Computed values

C4H10N12O2 (Cc) / r2SCAN+rVV10 / volume: 9.0 Å³/atom; vs measured: volume 9.52 Å³/atom (296 K, diffraction)
A15 Cr3Ga (Pm-3n) / MS2 / volume: 12.1 Å³/atom; vs measured: volume 12.58 Å³/atom (diffraction)
Pb3Sn2CdS6 (C2/m, #12) / r2SCAN / volume: 25.1 Å³/atom
xenon (Xe) (P63/mmc, #194), under biaxial strain of -3.6% in the (0001) plane / HSE06+D3 / volume: 68.2 Å³/atom
NiPt5As (P4/mmm) / r2SCAN / volume: 15.5 Å³/atom
triclinic Cu4O(AsO4)2 / r2SCAN / volume: 12.1 Å³/atom; vs measured: volume 12.00 Å³/atom (diffraction)
HfW2N2 (Immm, #71) / MS-B86bl / volume: 11.9 Å³/atom
InGa3NAs3 (Pm), +3% biaxial strain in the (010) plane / r2SCAN / volume: 21.5 Å³/atom
Ba7GaTa16O48 (Cm, #8) / B3LYP / volume: 16.0 Å³/atom
LN-type zinc tin trioxide, under biaxial strain of -0.75% in the (11-20) plane / PBEsol / volume: 11.2 Å³/atom
Sr2Au2Zn (Immm, #71) / r2SCAN / volume: 26.2 Å³/atom
TiPd2Pt (P4/mmm) / r2SCAN / volume: 14.8 Å³/atom
LaNiGa3 (I4mm, #107) / r2SCAN / volume: 18.7 Å³/atom
NaCuMnSe2 (Cm, #8) / r2SCAN / volume: 20.7 Å³/atom
V2.25Ti0.75B4 (Immm, #71), random substitutional alloy / r2SCAN / volume: 8.7 Å³/atom
K2MnF5 (C2/c) / r2SCAN+U / volume: 16.2 Å³/atom
CsKEu2Sb2 (P4mm, #99) / r2SCAN+rVV10 / volume: 43.2 Å³/atom
SmCo3Ga2 (P6/mmm, #191) / r2SCAN / volume: 15.1 Å³/atom
Ac3Al5SnO14 (P321, #150) / r2SCAN / volume: 13.4 Å³/atom
LuSc2N2 (P-3m1) / r2SCAN+D4 / volume: 14.8 Å³/atom
Rh2RuAl4 (R3m, #160), under biaxial strain of +1% in the (0001) plane / r2SCAN / volume: 14.6 Å³/atom
V4Mn3Co (Pmmm, #47) / r2SCAN / volume: 12.7 Å³/atom
ZrNi6Al (P4/mmm), +1.5% biaxial strain in the (110) plane / r2SCAN / volume: 12.1 Å³/atom
NiZrO3 (Pnma, #62) / r2SCAN+U / volume: 10.5 Å³/atom